Simulation summary

[r²SCAN, quasi-harmonic to first order, at constant pressure, with the electrons' part, if any] pyrite-type NiP2: Cp(300 K) from r2SCAN = 62.7 J/(mol K) [experiment: heat capacity 66.96 J/(mol K) (cubic pyrite type, ceramic, 303.64 K, calorimetry with 4He cooling)]
[PET-OMAD-S (machine-learned potential)] Sc4Sb3P (No. 221): average linear CTE at 300 K = 16.39 ppm/K, overall Grueneisen parameter (T = 300 K) = 2.106, Cp(300 K) = 193.92 J/(mol K), entropy at 298.15 K = 276.80 J/(mol K)
[PBEsol, harmonic] KNbWO6 (Pmn21): upper bound over lower bound of the lowest phononic bandgap from DFT-PBEsol (taken as 1 without a gap) = 1.21, harmonic ZPVE at the GGA-PBEsol level = 65.5 meV/atom, phonon entropy at 298 K calculated with the PBEsol functional = 180.9 J/(mol K), harmonic lattice specific heat at 298 K computed with the PBEsol functional = 173.7 J/(mol K)
[PET-OMat, quasi-harmonic to first order, at constant pressure (on a structure that the potential relaxed and DFT didn't)] uranium osmium silicide U4Os7Si6 (No. 229): heat capacity at constant pressure at 300 K by a learned potential = 391 J/(mol K)
[PBEsol, harmonic] potassium neodymium copper sulfide KNd2CuS4 (No. 63): phonon entropy at 298 K calculated with the PBEsol functional = 273.6 J/(mol K), lowest cell-doubling zone-boundary phonon frequency from PBEsol (imaginary frequencies given as negative) = 24 1/cm, ω_max(Γ) (PBEsol, no NAC) = 322 1/cm, mean vibrational frequency calculated with the PBEsol functional = 169 1/cm, harmonic ZPVE at the GGA-PBEsol level = 31.4 meV/atom, upper bound over lower bound of the lowest phononic bandgap from DFT-PBEsol (taken as 1 without a gap) = 1.21
[r²SCAN, harmonic, at constant volume] lithium vanadium nitride LiVN2 (No. 33): Cv (r2SCAN, harmonic, T = 298 K) = 69.6 J/(mol K)
[PBEsol] CaAg3 intermetallic (No. 221): average linear CTE at 300 K = 29.25 ppm/K, overall Grueneisen parameter (T = 300 K) = 2.897, Cp(300 K) = 105.72 J/(mol K), entropy at 298.15 K = 184.60 J/(mol K)
[PBEsol] magnesium cadmium oxide MgCdO2 (No. 123): average linear CTE at 300 K = 17.00 ppm/K, Cp(300 K) = 88.88 J/(mol K), entropy at 298.15 K = 98.68 J/(mol K)
[PBEsol, quasi-harmonic to first order, at constant pressure, with the electrons' part, if any] MoZn7 intermetallic (No. 225): Cp at 300 K (PBEsol) = 197.6 J/(mol K)
[PET-OMAD-S (machine-learned potential)] rock-salt BaS: average linear CTE at 300 K = 13.18 ppm/K, overall Grueneisen parameter (T = 300 K) = 1.392, Cp(300 K) = 48.96 J/(mol K), entropy at 298.15 K = 80.84 J/(mol K) [experiment: linear thermal expansion coefficient 12 10⁻⁶/K (cubic, 298 to 1273 K), heat capacity 49.37 J/(mol K) (298 K), standard entropy 78.2 J/(mol K) (298.15 K, evaluated compilation)]
[PBEsol, harmonic] cubic LiZnSb, element: Sb: upper bound over lower bound of the lowest phononic bandgap from DFT-PBEsol (taken as 1 without a gap) = 1.73, harmonic ZPVE at the GGA-PBEsol level = 32.3 meV/atom, phonon entropy at 298 K calculated with the PBEsol functional = 105.0 J/(mol K), harmonic lattice specific heat at 298 K computed with the PBEsol functional = 69.6 J/(mol K), average Sb vibrational frequency (PBEsol) = 110 1/cm, PBEsol rms displacement of Sb along one axis at 298 K = 0.108 Å
[PBEsol] calcium lead selenide CaPb3Se4 (No. 221): average linear CTE at 300 K = 17.45 ppm/K, overall Grueneisen parameter (T = 300 K) = 1.931, Cp(300 K) = 201.44 J/(mol K), entropy at 298.15 K = 375.20 J/(mol K)
[PBEsol] YMg (R-3m): average linear CTE at 300 K = 14.27 ppm/K, overall Grueneisen parameter (T = 300 K) = 1.206, Cp(300 K) = 49.80 J/(mol K), entropy at 298.15 K = 73.96 J/(mol K)
[PET-OMat, harmonic (on a structure that the potential relaxed and DFT didn't)] perovskite YCrO3, element: Cr: upper-to-lower edge frequency ratio of the lowest phonon band gap (machine-learning potential, 1 if no gap) = 1, zero-point energy from a machine-learned potential = 65.6 meV/atom, vibrational entropy at 298 K from a machine-learning potential = 90.0 J/(mol K), harmonic vibrational heat capacity at T = 298 K using a machine-learning force field (MLFF) = 96.5 J/(mol K), Cr-projected average phonon frequency ⟨ω⟩ (ML potential) = 316 1/cm, 1D u_rms (Cr, 298 K, ML potential) = 0.054 Å
[a learned potential, quasi-harmonic to first order, at constant pressure, on a structure that the potential relaxed and DFT didn't] YPdSn intermetallic (No. 216): heat capacity at constant pressure at 300 K by a learned potential = 74.1 J/(mol K)
[a learned potential, harmonic, on a structure that the potential relaxed and DFT didn't] NaBF4 (No. 88): upper-to-lower edge frequency ratio of the lowest phonon band gap (machine-learning potential, 1 if no gap) = 1.53, zero-point energy from a machine-learned potential = 78.9 meV/atom, vibrational entropy at 298 K from a machine-learning potential = 130.2 J/(mol K) [experiment: NaBF4 (Cmcm): standard entropy 145.3 J/(mol K) (298.15 K, evaluated compilation)]
[r²SCAN, harmonic] Nb2Sn (Cmcm), element: Sn: upper-to-lower edge frequency ratio of the lowest phonon band gap (r2SCAN, 1 if no gap) = 1, vibrational zero-point energy at the r²SCAN level = 30.2 meV/atom, entropy of lattice vibrations at 298 K at the r2SCAN level = 98.7 J/(mol K), average vibrational frequency of Sn (r2SCAN) = 148 1/cm, average force constant of the Sn atoms from the r2SCAN meta-GGA = 168 N/m, r2SCAN rms vibrational amplitude of Sn per Cartesian direction at 0 K = 0.0331 Å
[PBEsol] L21 AuAgZn2: lowest optical phonon frequency at Γ (imaginary shown as negative) = 99.71 1/cm, average linear CTE at 300 K = 20.51 ppm/K, overall Grueneisen parameter (T = 300 K) = 3.004, Cp(300 K) = 103.08 J/(mol K), entropy at 298.15 K = 177.72 J/(mol K)
[PET-OMAD-S (machine-learned potential)] sodium aluminum silicide NaAlSi (No. 129), external pressure of 4 GPa: entropy at 298.15 K = 77.43 J/(mol K)
[PBEsol] ScRh3 (Pm-3m): average linear CTE at 300 K = 9.289 ppm/K, overall Grueneisen parameter (T = 300 K) = 2.145, Cp(300 K) = 98.48 J/(mol K), entropy at 298.15 K = 131.32 J/(mol K)
[PBEsol, harmonic] BaAuP (P63/mmc): upper bound over lower bound of the lowest phononic bandgap from DFT-PBEsol (taken as 1 without a gap) = 1.08, harmonic ZPVE at the GGA-PBEsol level = 23.2 meV/atom, phonon entropy at 298 K calculated with the PBEsol functional = 127.2 J/(mol K), harmonic lattice specific heat at 298 K computed with the PBEsol functional = 72.0 J/(mol K)
[PBEsol, quasi-harmonic to first order, at constant pressure] Ca3Ag3Sb2P (No. 189): Cp at 300 K (PBEsol) = 223.2 J/(mol K)
[PET-OMAD, quasi-harmonic to first order, at constant pressure (on a structure that the potential relaxed and DFT didn't)] AuGa intermetallic (No. 62): heat capacity at constant pressure at 300 K by a learned potential = 50.8 J/(mol K)
[PBEsol+DMFT at 600 K with a fixed double counting] thiospinel Ni2CoS4 (No. 227), double counting: fixed, kelvin: 600: magnetic-ion PDOS normalized to the total DOS at the poorer DMFT gap edge (0 when the gap is absent or determined by a wide band) = 0.0 %, electronic heat capacity coefficient by DMFT = 11.2 mJ/(mol K²)
[PET-OMAD-S (machine-learned potential)] cesium rubidium fluoride Cs3RbF4 (No. 221): average linear CTE at 300 K = 37.52 ppm/K, overall Grueneisen parameter (T = 300 K) = 1.775, Cp(300 K) = 205.84 J/(mol K), entropy at 298.15 K = 368.00 J/(mol K)
[PBEsol, harmonic] calcium cobalt silicide CaCo2Si2 (No. 139): upper bound over lower bound of the lowest phononic bandgap from DFT-PBEsol (taken as 1 without a gap) = 1.38, harmonic ZPVE at the GGA-PBEsol level = 49.5 meV/atom, phonon entropy at 298 K calculated with the PBEsol functional = 112.5 J/(mol K), harmonic lattice specific heat at 298 K computed with the PBEsol functional = 107.5 J/(mol K)
[PBEsol] NaCl-type KI, external pressure of 3 GPa: Cp(300 K) = 49.88 J/(mol K), entropy at 298.15 K = 95.06 J/(mol K) [experiment: KI (Fm-3m) at ambient pressure: heat capacity 52.93 J/(mol K) (298 K), standard entropy 106.32 J/(mol K) (298.15 K)]
[PET-MAD, anharmonic (SCPH), at 300 K, on a structure that the potential relaxed and DFT didn't] GeB5O7F3 (No. 9), temperature: 300: equilibrium volume at 300 K (SCPH, MLIP) = 10.79 Å³ per atom, vibrational entropy at 300 K from SCPH with a machine-learning potential = 219 J/(mol K)
[PBEsol] B2 NiGa: average linear CTE at 300 K = 16.76 ppm/K, overall Grueneisen parameter (T = 300 K) = 2.646, Cp(300 K) = 49.84 J/(mol K), entropy at 298.15 K = 69.58 J/(mol K) [experiment: linear thermal expansion coefficient 15.7 10⁻⁶/K (293 K, provisional recommended values)]
[r²SCAN, harmonic, at constant volume] Zr3Pb (I4/mmm): Cv (r2SCAN, harmonic, T = 298 K) = 96.4 J/(mol K)
[PET-OMAD-S (machine-learned potential)] magnesium titanium boride MgTi3B8 (No. 191): average linear CTE at 300 K = 6.811 ppm/K, overall Grueneisen parameter (T = 300 K) = 1.438, Cp(300 K) = 181.1 J/(mol K), entropy at 298.15 K = 117.36 J/(mol K)
[PBEsol] rock-salt LiCl (No. 225): average linear CTE at 300 K = 40.91 ppm/K, overall Grueneisen parameter (T = 300 K) = 1.853, Cp(300 K) = 48.98 J/(mol K), entropy at 298.15 K = 57.46 J/(mol K) [experiment: linear thermal expansion coefficient 43 10⁻⁶/K (273 K), Grüneisen parameter 1.82, heat capacity 48.03 J/(mol K) (298.15 K), standard entropy 59.3 J/(mol K) (298.15 K, evaluated compilation)]